Fe3C (Pnma, 16 atoms per cell, 240 K, diffraction) by measurement -> unit cell volume 155 Å³, or 9.69 Å³ per atom
InSb (F-43m, 8 atoms per cell) by measurement -> unit cell volume 271.8 Å³, or 33.97 Å³ per atom
DyMnO3 (Pnma, Z = 4, diffraction) by measurement -> unit cell volume 227.6 Å³, or 11.38 Å³ per atom
GdFe4P12 (filled skutterudite, Im-3, 34 atoms per cell) by measurement -> unit cell volume 473.6 Å³, or 13.93 Å³ per atom